{"formula": "MoNbTi2Si4", "sg": "Pmmm", "xc": "LDA", "cell volume per atom [Å3/atom]": 14}
{"formula": "SnGe", "sg": "P-6m2", "case": "+1.5% uniaxial strain along [0001]", "xc": "PBEsol", "cell volume per atom [Å3/atom]": 29}
{"formula": "BiYNa2O4", "sg": "P2/m", "xc": "HSE06", "cell volume per atom [Å3/atom]": 14}
{"formula": "PaH2P2O6", "sg": "P-3m1", "xc": "r²SCAN+rVV10", "cell volume per atom [Å3/atom]": 14}
{"formula": "double perovskite NbSmSr2O6", "xc": "r2SCAN", "cell volume per atom [Å3/atom]": 15}
{"formula": "Mn2SrAs2", "sg": "P-3m1", "xc": "BEEF-vdW", "cell volume per atom [Å3/atom]": 23}
{"formula": "TiAl5O9", "sg": "P-1", "xc": "r2SCAN", "cell volume per atom [Å3/atom]": 9}
{"formula": "PtCa2H4", "sg": "Pmmn", "xc": "r2SCAN", "cell volume per atom [Å3/atom]": 14}
{"formula": "Ca2MnTaO6", "sg": "P-1", "xc": "r²SCAN+U", "cell volume per atom [Å3/atom]": 12}
{"formula": "CoCuS2", "sg": "P2_1/m", "xc": "r2SCAN", "cell volume per atom [Å3/atom]": 16}
{"formula": "Cu5YS4", "sg": "Pnma", "xc": "r²SCAN+rVV10", "cell volume per atom [Å3/atom]": 17}
{"formula": "SnHgCu2Se2Te2", "sg": "Fmm2", "case": "+1% uniaxial strain along [010]", "xc": "r2SCAN", "cell volume per atom [Å3/atom]": 28}
{"formula": "Pb4Sb2S", "sg": "I4/mmm", "xc": "r2SCAN", "cell volume per atom [Å3/atom]": 34}
{"formula": "Au5V", "sg": "C2/m", "xc": "r2SCAN", "cell volume per atom [Å3/atom]": 17}
{"formula": "SbNi2GaO6", "sg": "R3", "xc": "r2SCAN", "cell volume per atom [Å3/atom]": 10}
{"formula": "AuAg3", "sg": "Pmmn", "xc": "r2SCAN", "cell volume per atom [Å3/atom]": 17}
{"formula": "ZrNH", "sg": "F-43m", "xc": "AM05", "cell volume per atom [Å3/atom]": 10}
{"formula": "C9H13NO6S", "sg": "P2_1", "xc": "r²SCAN+rVV10", "cell volume per atom [Å3/atom]": 9}
{"formula": "wurtzite magnesium telluride", "observed": "volume 33.00 Å³/atom (diffraction)", "xc": "r²SCAN+rVV10", "cell volume per atom [Å3/atom]": 33}
{"formula": "CdAu2SiSe4", "sg": "I-42m", "xc": "MS0", "cell volume per atom [Å3/atom]": 25}
{"formula": "ordered In0.5Ga0.5As0.5Sb0.5", "sg": "P3m1", "xc": "PBEsol", "cell volume per atom [Å3/atom]": 28}
{"formula": "ScYCSe", "sg": "P-3m1", "xc": "BEEF-vdW", "cell volume per atom [Å3/atom]": 18}
{"formula": "ZrCuSbO5", "sg": "P1", "xc": "r²SCAN+rVV10", "cell volume per atom [Å3/atom]": 12}
{"formula": "Cu4Hg", "sg": "I4/m", "case": "+1% uniaxial strain along [110]", "xc": "r2SCAN", "cell volume per atom [Å3/atom]": 13}